Within r²SCAN, Hf2MoB6 in P6/mmm, no. 191 is found to have a net moment of 0.07 μB per atom.
Mercury-site lanthanum (La_Hg) in HgCd7Te8 in F-43m, no. 216 (optimal growth conditions for forming the defect) was studied in r2SCAN+rVV10 with HSE06 band edges, where its formation energy with Fermi level at valence band top (charge +1) equals 0.90 eV and its formation energy with Fermi level at valence band top (charge 0) equals 2.17 eV.
Within r²SCAN, Li4Cd in C2/m, no. 12 is found to have a mean Bader charge (Li) of 0.84 e and a mean Bader charge (Cd) of -3.35 e.
Within r²SCAN, Ni4RhGa5 in P4/mmm, no. 123 is found to have an absorption of a small sphere in water (400 to 700 nm) of 21 μm²/μm³ and an absorption of a small sphere in water (700 to 1350 nm) of 8.6 μm²/μm³.
Within r2SCAN+rVV10, Mg2HfO4 in P4122 is found to have an energy of formation of -3.35 eV per atom.
Within r2SCAN+rVV10, RbLuZnTe2S in Cmcm, no. 63 is found to have an energy of formation of -1.38 eV per atom.
The (001) surface of α-PbO2-type GeO2 in Pbcn (ending in O over Ge, from the bulk band edges) was studied in HSE06, where its surface electron affinity equals 4.96 eV.
Within r2SCAN+rVV10, Ag2GaSnTe4 in Fmm2, no. 42 is found to have a permittivity at 633 nm (ε1) of 7.4 and a permittivity at 633 nm (ε2) of 3.7.
Within r2SCAN with HSE06's shift, melt-quenched amorphous Se78Si8Te14 (remark: a learned potential made the glass) is found to have a refractive index at 1550 nm of 2.816.
TbAgAs2 in Pnma, no. 62 was studied in r²SCAN, where its mean interband ε2 from 800 to 2500 nm equals 16.
Holes in Ag2SnTe2Se in Cmc21, no. 36 was studied in HSE06 with spin–orbit coupling, where its Seebeck coefficient at 600 K (doping 1e+18 per cm³) equals 139 μV/K, its Seebeck coefficient at 600 K (doping 1e+19 per cm³) equals 396 μV/K, its Seebeck coefficient at 600 K (doping 1e+20 per cm³) equals 226 μV/K and its Seebeck coefficient at 600 K (doping 1e+21 per cm³) equals 77 μV/K.
Co2GeS4 in I-42m was studied in MACE-MPA-0 (machine-learned potential), where its volume equals 18.3 Å³ per atom.
Within r²SCAN, AgTeF6 in Fm-3m, no. 225 is found to have a nearest neighbours (Te–F) of 1.99 Å and a nearest neighbours (Ag–F) of 2.31 Å.
Within r2SCAN+U, LaCoAsO6 in C2, no. 5 is found to have a net moment of 0.11 μB per atom.
Within r2SCAN+U, MgVSi2O6 in C2/c, no. 15 is found to have a field gradient Vzz (Mg) of -2.50 ×10²¹ V/m², a field gradient's asymmetry (Mg) of 0.08, a quadrupole coupling size (Mg) of 12.0 MHz, a highest NQR line (Mg) of 3.61 MHz, a field gradient Vzz (V) of 0.73 ×10²¹ V/m² and a field gradient's asymmetry (V) of 0.07.
Pb2MgZnTe4 in Pmmm, no. 47 was studied in SevenNet-0 (machine-learned potential) (remark: without LO-TO splitting), where its top optical phonon equals 154 cm⁻¹.
amorphous Ta62B26N6Nb6 was studied in r²SCAN (remark: a learned potential made the glass), where its density equals 13.967 g/cm³, its mean coordination equals 11.393, its mean bond length equals 2.738 Å and its formation energy equals -0.291 eV/atom.
BaPtBiSb in Cmcm, no. 63 was studied in r2SCAN+rVV10, where its colour CIELAB (L*) equals 75, its colour CIELAB (a*) equals 0.00, its colour CIELAB (b*) equals 2 and its colour CIELAB (C*) equals 3.
hexagonal TaB2 was studied in PET-OMat-S (machine-learned potential), where its volume equals 9.2 Å³ per atom. In the lab, it shows a volume of 8.93 Å³/atom (diffraction).
C10H24Cl4CuN4S2 in P-1, no. 2 was studied in r2SCAN+rVV10, where its electrons per atom (filled shells, N 2p) equals 4.0, its band centre from the valence band top (filled shells, N 2p) equals -6.16 eV, its electrons per atom (filled shells, H 1s) equals 0.6, its band centre from the valence band top (filled shells, H 1s) equals -5.73 eV, its electrons per atom (filled shells, Cu 3d) equals 9.4 and its band centre from the valence band top (filled shells, Cu 3d) equals -1.98 eV.
Within HSE06, C4H12Co2N2O8P2 in P-1, no. 2 is found to have a calculated least direct gap of 5.24 eV.
N on O's site in Ca2TiSnSi2O10 in P-1 (site 2i at 0.1 0.68 0.87) was studied in HSE06, where its transition level above valence band (0/-1) equals 2.08 eV and its transition level below conduction band (0/-1) equals 2.96 eV.
Within r²SCAN, Sr2CaO3 in P-3m1 (at 600 K) is found to have a lattice thermal conductivity within one 100 nm grain (a) of 2.9 W/(m K), a lattice thermal conductivity within one 100 nm grain (b) of 2.9 W/(m K) and a lattice thermal conductivity within one 100 nm grain (c) of 2.5 W/(m K).
K3NaBe2H8 in P-3m1, no. 164 was studied in r²SCAN, where its nearest neighbours (Be–H) equals 1.43 Å, its nearest neighbours (Na–H) equals 2.25 Å and its nearest neighbours (K–H) equals 2.62 Å.
NaTl2AsO4 in P21/m, no. 11 was studied in r²SCAN, where its nearest neighbours (As–O) equals 1.69 Å, its nearest neighbours (Na–O) equals 2.27 Å and its nearest neighbours (Tl–O) equals 2.56 Å.
Within r2SCAN with HSE06 band edges, oxygen-site carbon (C_O) in ceria (CeO2) in Fm-3m, no. 225 (optimal growth conditions for forming the defect) (remark: further charges may be stable) is found to have a formation energy with Fermi level at valence band top (charge -1) of 7.71 eV and a formation energy with Fermi level at valence band top (charge -2) of 10.23 eV.
NiWO4 in P2/c, no. 13 (temp. 300 K) was studied in r2SCAN+U, where its lattice thermal conductivity (a) equals 8.4 W/(m K), its lattice thermal conductivity (b) equals 6.9 W/(m K) and its lattice thermal conductivity (c) equals 12 W/(m K).
Ti5MnRu4 in P4/mmm, no. 123 was studied in r²SCAN, where its plasma frequency equals 4.08 eV, its rms Fermi velocity equals 5.28 ×10⁵ m/s, its resistivity times mean free path equals 17.2 ×10⁻¹⁶ Ω m², its lowest plasma frequency equals 3.32 eV, its highest plasma frequency equals 4.41 eV and its resistivity times mean free path along best axis equals 14.6 ×10⁻¹⁶ Ω m².
Within r²SCAN, Pd8AuAl2 in C2/m, no. 12 is found to have a plasma frequency of 4.85 eV, a rms Fermi velocity of 5.86 ×10⁵ m/s, a resistivity times mean free path of 13.6 ×10⁻¹⁶ Ω m², a lowest plasma frequency of 4.26 eV, a highest plasma frequency of 5.30 eV and a resistivity times mean free path along best axis of 12.0 ×10⁻¹⁶ Ω m².
Mn2Ge3O8 in C2/m, no. 12 was studied in r2SCAN+U, where its electrons per atom (filled shells, Mn 3d) equals 5.2, its band centre from the valence band top (filled shells, Mn 3d) equals -2.32 eV, its electrons per atom (filled shells, Ge 4s) equals 0.6, its band centre from the valence band top (filled shells, Ge 4s) equals -8.76 eV, its electrons per atom (filled shells, Ge 4p) equals 0.9 and its band centre from the valence band top (filled shells, Ge 4p) equals -5.76 eV.
YFeF6 in Fm-3m, no. 225 was studied in r2SCAN+rVV10, where its volume equals 17.2 Å³ per atom.
IrTeBr in Pmmn, no. 59 was studied in LDA (remark: doubtful: it includes the strain energy of another functional's geometry), where its energy of formation equals -0.38 eV per atom.